Crystal	Space group	Case	measured	Method	Remark	Result
C2H12Fe2N2O10P2	P21/c	-	-	r2SCAN+U+rVV10	-	mean Fe spin magnetic moment including the spin polarization it induces 5 μ_B
La2Rh5B4	Fmmm	-	-	PBEsol+DMFT at 600 K with a fixed double counting, paramagnetic	-	charge gap of the paramagnetic DMFT solution 0.0 eV; DFT+DMFT mass enhancement factor 1.06; DMFT Sommerfeld coefficient per mole of formula units 11.3 mJ/(mol K²); DMFT instantaneous local magnetic moment 1.259 μ_B; DMFT local moment m_loc on long timescales 0.07 μ_B
YMoSbO7	P-1	-	-	r2SCAN+rVV10	-	crystallographic density Dx 4.78 g/cm³; energy above the convex hull of competing phases 76 meV per atom; E_coh 5.69 eV/atom
monoclinic Cu2CdGeTe3S	No. 8	-	-	HSE06	-	theoretical Eg (direct) 0.82 eV; theoretical Eg (with SOC) 0.63 eV; theoretical minimum direct band gap with spin-orbit coupling 0.71 eV
Rb2Sn4TeCl8	P-1	-	-	HSEsol	-	theoretical E_gap 2.77 eV
rhombohedral SrHfP2	No. 166	-	-	r²SCAN	-	net magnetization 0.00 μB/atom
Li3Zn2Be8B3O16	P-4	-	-	r²SCAN	-	bulk modulus K 199 GPa
hexagonal Na6WP4	No. 186	free carriers (electrons)	-	HSE06+SOC	-	Seebeck coefficient at 900 K and a carrier concentration of 1e+18 cm⁻³ -758 μV K⁻¹; Seebeck coefficient at 900 K and a carrier concentration of 1e+19 cm⁻³ -560 μV K⁻¹; Seebeck coefficient at 900 K and a carrier concentration of 1e+20 cm⁻³ -362 μV K⁻¹; Seebeck coefficient at 900 K and a carrier concentration of 1e+21 cm⁻³ -167 μV K⁻¹
triclinic C14H19NO3S	No. 2	-	-	r2SCAN+rVV10 shifted to the HSE06 gap	-	direct optical absorption onset E_onset at 1 μm⁻¹ 4.89 eV; theoretical offset of the absorption onset above the band gap 0.00 eV; direct optical absorption onset E_onset at 10 μm⁻¹ 4.92 eV; direct optical absorption coefficient α at λ = 589 nm 0.00 per μm; ideal solar cell efficiency η (thickness L = 0.5 μm, direct absorption) 0.0 %
cubic ZrIrAuIn	No. 216	-	-	MACE-MPA-0 (machine-learned potential)	-	formation energy per atom -0.43 eV/atom
monoclinic LaTc2Ge2	No. 12	-	-	r²SCAN	-	formation energy per atom -0.57 eV/atom
monoclinic Sn2WO5	No. 14	-	-	r2SCAN+rVV10	-	crystallographic density Dx 6.36 g/cm³; energy above the convex hull of competing phases 29 meV per atom; E_coh 5.59 eV/atom
orthorhombic YGe3	No. 63	(010) slab	-	RPBE	-	ΔE_ads of undissociated N2 at the RPBE level -0.42 eV
marcasite-type RuN2	-	at 9 GPa	-	optB88-vdW	-	electronic density of states near the Fermi level (within about 0.2 eV) 0.404 states/eV per atom
triclinic ordered AgTe0.5S0.5	No. 1	-	-	r²SCAN	-	average QTAIM charge of Ag 0.27 e; average QTAIM charge of Te 0.13 e; average QTAIM charge of S -0.67 e
orthorhombic LaFe2SiC	No. 63	-	-	r²SCAN	-	crystallographic density Dx 6.40 g/cm³
Na4Ca2MgGe2N6	C2/m	temperature: 300, mass of: Ge, mass: 28.1	-	Boltzmann equation in r2SCAN, with Ge's mass set to 28.1	-	orientation-averaged phonon thermal conductivity at 300 K from the Boltzmann transport equation using r²SCAN and a modified mass for one element 4.74 W/(m·K); r2SCAN Boltzmann-transport lattice thermal conductivity κl along the best-conducting direction at 300 K after mass substitution on one element 7.18 W/(m·K); lattice thermal conductivity along the least conductive direction at 300 K (BTE, r2SCAN, one element's atomic mass modified) 3.41 W/(m·K); lattice thermal conductivity anisotropy κ_max/κ_min at 300 K with one element's mass changed (BTE, r2SCAN) 2.11; direction-averaged κL at 300 K without isotope scattering (r2SCAN phonon BTE, modified atomic mass for one element) 4.77 W/(m·K); average frequency-normalised phonon broadening at 300 K from Boltzmann transport in r2SCAN with a modified mass for one element 3.20 %
tetragonal Fe8Si	No. 139	-	-	r²SCAN	-	silicon site moment -0.13 μ_B
orthorhombic Sc8InGa2	No. 71	-	-	r²SCAN	-	Vzz at the In nucleus -3.12 ×10²¹ V/m²; ηQ(In) 0.45; In NQCC (absolute value) 58.2 MHz; highest-frequency In NQR line 9.55 MHz; Vzz at the Ga nucleus -4.83 ×10²¹ V/m²; ηQ(Ga) 0.93
monoclinic BaMn(PO4)F2	No. 14	(12-1) slab, O termination above O, BaOF, O (out of OF) and P and, on the other side, F termination above F (out of OF), O, 2 Mn and O	-	r2SCAN+U	-	mean surface excess energy per unit area 0.74 J/m2; empty surface state depth below EC 1.13 eV; directionally averaged mean tensile surface stress f 0.8 N/m
monoclinic MgAu2F8	No. 12	(11-1) slab, F termination above F, Au (out of AuF), F (out of AuF), F and Mg, from the bulk band edges	-	HSE06	-	VBM depth below vacuum 9.63 eV
orthorhombic CaIrGaAl3	No. 51	-	-	r²SCAN	-	average volume per atom 18.4 Å^3/atom
Cu3Au-type VIr3	-	-	volume 13.83 Å³/atom (diffraction)	PBEsol	-	average volume per atom 13.7 Å^3/atom
rhombohedral ErScO2	No. 166	-	-	SevenNet-l3i5 (machine-learned potential)	-	minimum optical phonon frequency ω_min at the Γ point (imaginary modes negative) 107.7 cm^-1
α-LiGaO2	No. 166	at 300 K	-	r²SCAN	-	cubic-to-harmonic force ratio in percent at classical thermal displacements 16; four-phonon scattering as a percentage of all scattering of heat-carrying phonons 10; 100 × κC/(κP + κC) 4
orthorhombic BaZnOS	No. 63	at 600 K	-	r²SCAN	-	lattice heat conductivity 1.7 W/(m·K); lattice thermal conductivity without isotope scattering 1.7 W/(m·K); lattice contribution to the thermal conductivity with 100 nm grains 1.3 W/(m·K); phonon thermal diffusivity Dph 0.81 mm²/s; CV per unit volume 2.06 MJ/(m³ K); heat-capacity-weighted mean anharmonic linewidth relative to frequency (%) 7.8
cubic SmS	No. 225	-	bulk modulus 47.5 GPa (black (semiconducting), approximate)	PBEsol	-	bulk modulus K 102 GPa
Ni6InP	R-3m	-	-	r²SCAN	-	Ni–P nearest-neighbor distance 2.11 angstrom; Ni–Ni nearest-neighbor distance 2.33 angstrom; Ni–In nearest-neighbor distance 2.62 angstrom
monoclinic CuNbO3	No. 12	+1% biaxial strain in the (001) plane	unstrained CuNbO3 (C2/m): band gap 2.0 eV	r2SCANh	-	theoretical E_gap 1.95 eV
tetragonal ordered Cs0.5Li0.5Cl	No. 129	-	-	r2SCAN+rVV10	-	VB1–VB2 splitting 0.00 eV
AgZn2InPo4	I-42m	temperature: 300	-	Boltzmann equation in PET-MAD, on a structure that the potential relaxed and DFT didn't	without scattering by electrons	average κL at 300 K (MLIP, BTE) 4.15 W/(m·K); κph at 300 K along the most thermally conductive direction, from the BTE using a machine learning potential (MLP) 4.24 W/(m·K); lattice thermal conductivity along the least conductive direction at 300 K (BTE, machine-learned potential) 3.97 W/(m·K); κL,max/κL,min at 300 K (MLIP, BTE) 1.07; directionally averaged lattice thermal conductivity κL of the isotopically pure crystal at 300 K from the phonon BTE with an ML potential 4.17 W/(m·K); BTE-calculated a-axis lattice thermal conductivity κL at T = 300 K using a machine learning potential (MLP) 4.24 W/(m·K)
tetragonal Ti4Ni5Cu	No. 123	-	-	r²SCAN	-	3d-projected local density of states at the Fermi level per eV per titanium atom 1.10; 3d-projected local density of states at the Fermi level per eV per nickel atom 0.45; 3d-projected local density of states at the Fermi level per eV per copper atom 0.054